By experiment, one obtains for KS2O3 (Cc, 96 atoms per cell, diffraction) a cell volume of 1750 Å³. Measurements on Li2CdGeS4 (Pmn21, 16 atoms per cell, single crystal, 295 K, single-crystal X-ray diffraction) yield a cell volume of 338 Å³. Measurements on Pr2Zr2O7 (pyrochlore, Fd-3m, 88 atoms per cell) yield a cell volume of 1230 Å³. Measurements on GeS (Pnma, Z = 4, diffraction) yield a cell volume of 164 Å³. By experiment, one obtains for Fe7P11O38 (P63, 112 atoms per cell, 300 K, diffraction) a cell volume of 1340 Å³. By experiment, one obtains for BaGa2 (AlB2 type, P6/mmm, Z = 1) a cell volume of 86 Å³. Measurements on Mn2CoGa (F-43m, 16 atoms per cell, X-ray diffraction) yield a cell volume of 202 Å³. By experiment, one obtains for LaCrSb3 (Pbcm, Z = 4, 295 K, neutron powder diffraction) a cell volume of 505 Å³. By experiment, one obtains for Sr4OI6 (hexagonal, P63mc, 22 atoms per cell, X-ray diffraction) a cell volume of 758 Å³. Measurements on H4C5IN (Fdd2, 88 atoms per cell, 143 K, diffraction) yield a cell volume of 1180 Å³. Measurements on CeIn7Pt2 (I4/mmm, 20 atoms per cell, single crystal, single-crystal X-ray diffraction) yield a cell volume of 453 Å³. By experiment, one obtains for SmGa2 (P6/mmm, Z = 1, diffraction) a cell volume of 65 Å³. Measurements on LiFe6Ge4 (rhombohedral, R-3m, 33 atoms per cell, hexagonal axes) yield a cell volume of 433 Å³. By experiment, one obtains for Tl2Ba2CuO6 (tetragonal Tl-2201, I4/mmm, Z = 2, single crystal, 298 K, single-crystal x-ray diffraction) a cell volume of 347 Å³. By experiment, one obtains for Sr2PdO3 (Immm, 12 atoms per cell, diffraction) a cell volume of 181 Å³. Measurements on YbCr2Al20 (CeCr2Al20 type, Fd-3m, 184 atoms per cell, powder X-ray diffraction) yield a cell volume of 3020 Å³.